Computed values

1. Rb2NaGaAs2 (Ibam, No. 72): HSE06 hybrid DFT theoretical band gap Eg 1.60 eV
2. KNaSe (Pnma): HSE06 hybrid DFT theoretical band gap Eg 3.00 eV
3. CsRbTlAsTe3 (P2_13, No. 198): HSE06 hybrid DFT theoretical band gap Eg 1.84 eV
4. B3As2Sb (Imm2, No. 44), -2.4% (010) biaxial strain: r2SCAN meta-GGA theoretical band gap Eg 0.61 eV
5. V2Pd2GeSi (Pmc2_1, No. 26): HSEsol theoretical band gap Eg 0.00 eV
6. B4AlP3Sb2 (Imm2): HSE06 hybrid DFT theoretical band gap Eg 0.00 eV
7. Sr2IrH5 (I4mm, No. 107): HSE06 hybrid DFT theoretical band gap Eg 1.20 eV
8. LiMgGaO3 (Imm2, No. 44): rev-vdW-DF2 theoretical band gap Eg 3.57 eV
9. 3R-CuGaO2, pressure: 2.5 GPa: HSE06 hybrid DFT theoretical band gap Eg 2.51 eV [measured: CuGaO2 (R-3m) at ambient pressure: band gap 2.55 eV (powder, optical absorption)]
10. Ga2Te3 (I-4): HSE06 hybrid DFT theoretical band gap Eg 0.51 eV [measured: Ga2Te3 (F-43m): band gap 1.1 eV (298 K)]
11. AlTa4Te6Se2 (Imm2, No. 44): HSE06 hybrid DFT theoretical band gap Eg 0.61 eV
12. MnFe3Ni8 (Fmmm): WC theoretical band gap Eg 0.00 eV
13. TaCo2Ga (Fm-3m), (110) surface, 8.3 Å film: HSE06 hybrid DFT theoretical band gap Eg 0.00 eV
14. Ag3ZnAl2 (Pmmn, No. 59): r2SCAN meta-GGA theoretical band gap Eg 0.00 eV
15. Ca4Ag3F12 (Im-3, No. 204): r2SCAN meta-GGA theoretical band gap Eg 0.00 eV
16. CsLuSe2 (R-3m, No. 166): r²SCAN+rVV10 theoretical band gap Eg 2.06 eV
17. GaAl2B2N5 (Cm), +3.6% shear strain between [001] and [010]: B3LYP theoretical band gap Eg 4.93 eV
18. K2Ir2TeSe3 (Cm): HSE06 hybrid DFT theoretical band gap Eg 1.87 eV
19. CaAgPO4 (Cmcm): GW (G₀W₀@r²SCAN) theoretical band gap Eg 4.54 eV
20. CdGeAsP (Cc, No. 9): HSE06 hybrid DFT theoretical band gap Eg 1.03 eV
21. HoBiSe3 (Pnma, No. 62): HSE06 hybrid DFT (remark: 4f levels left out) theoretical band gap Eg 1.63 eV
22. VMo5 (Cmmm, No. 65): r2SCAN meta-GGA theoretical band gap Eg 0.00 eV
23. C6H6IP (P2_1/m, No. 11), uniaxial strain ∥ [010]: -0.8%: HSE03 theoretical band gap Eg 3.35 eV
24. Ga3N2P(11-20) (P3m1, No. 156), d_slab = 6.8 Å: r2SCAN meta-GGA theoretical band gap Eg 1.25 eV